{"formula": "Al2 In1 P3", "sg": "C2/m", "case": "pressure: 1.5 GPa", "xc": "PBEsol", "mean atomic volume [Å^3/atom]": 21.9}
{"formula": "C15H18O4S", "sg": "P-1", "xc": "r²SCAN+rVV10", "mean atomic volume [Å^3/atom]": 8.9}
{"formula": "Ba1 Cd1 F6 Tl2", "sg": "P21/c", "xc": "r2SCAN", "mean atomic volume [Å^3/atom]": 19.8}
{"formula": "ordered NaBr0.5Cl0.5", "sg": "P4/mmm", "xc": "r2SCAN", "mean atomic volume [Å^3/atom]": 24.1}
{"formula": "Br3 Cl16 Li1 Rb4 Sn8 Te1", "sg": "P1", "xc": "HSEsol", "mean atomic volume [Å^3/atom]": 30.5}
{"formula": "Ba2SnMo2N4", "sg": "P1", "xc": "r2SCAN", "mean atomic volume [Å^3/atom]": 23.0}
{"formula": "C1 N2 Zr3", "sg": "P-62m", "xc": "PET-OMAD-S (machine-learned potential)", "mean atomic volume [Å^3/atom]": 12.4}
{"formula": "KNpO2(CO3)", "sg": "P63/mmc", "xc": "r2SCAN", "mean atomic volume [Å^3/atom]": 14.2}
{"formula": "pyrite-type SiO2", "sg": "Pa-3", "xc": "AM05", "mean atomic volume [Å^3/atom]": 7.4, "expt.": "SiO2 (P3221): volume = 12.58 Å³/atom (298 K, diffraction)"}
{"formula": "Al1 Cu1 Ir1", "sg": "Imma", "xc": "PET-OMAD-S (machine-learned potential)", "mean atomic volume [Å^3/atom]": 12.9}
{"formula": "Cu1 Ge1 In2 O6", "sg": "Pnma", "xc": "r²SCAN+rVV10", "mean atomic volume [Å^3/atom]": 11.4}
{"formula": "Hf2 Ir3 Mo1 Ti2", "sg": "F222", "xc": "MACE-MPA-0 (machine-learned potential)", "mean atomic volume [Å^3/atom]": 16.3}
{"formula": "Ca5 Ga2 Pd1", "sg": "I4/mcm", "xc": "r2SCAN", "mean atomic volume [Å^3/atom]": 28.0}
{"formula": "Ba1 Cr1 H6 Rb1", "sg": "F-43m", "xc": "r2SCAN", "mean atomic volume [Å^3/atom]": 15.2}
{"formula": "cubic CsMnF3", "sg": "Pm-3m", "xc": "r²SCAN+U", "mean atomic volume [Å^3/atom]": 16.3}
{"formula": "Al1 La2 Si1", "sg": "P21/m", "xc": "r²SCAN+D4", "mean atomic volume [Å^3/atom]": 27.4}
{"formula": "Bi15 Gd16 O48 P1", "sg": "R3", "xc": "r2SCAN", "mean atomic volume [Å^3/atom]": 16.0}
{"formula": "Ga3 Ge1 Pt4", "sg": "Pm", "xc": "r2SCAN", "mean atomic volume [Å^3/atom]": 16.3}
{"formula": "NaAl11O17", "sg": "P63/mmc", "xc": "vdW-DF-cx", "mean atomic volume [Å^3/atom]": 10.7, "expt.": "volume = 10.53 Å³/atom (diffraction)"}
{"formula": "LuNi", "sg": "Cmcm", "xc": "r2SCAN", "mean atomic volume [Å^3/atom]": 18.4}
{"formula": "PbCd4S3Se2", "sg": "R3m", "xc": "r2SCAN", "mean atomic volume [Å^3/atom]": 28.5}
{"formula": "Li1 Lu1 S2", "sg": "R-3m", "case": "ε_biax = -3% in the (0001) plane", "xc": "PET-OMat-S (machine-learned potential)", "mean atomic volume [Å^3/atom]": 18.6}
{"formula": "Al3 Ba2", "sg": "Immm", "xc": "r2SCAN", "mean atomic volume [Å^3/atom]": 30.0}
{"formula": "Ga1 Mn2 Nb1", "sg": "Cmcm", "xc": "r2SCAN", "mean atomic volume [Å^3/atom]": 15.2}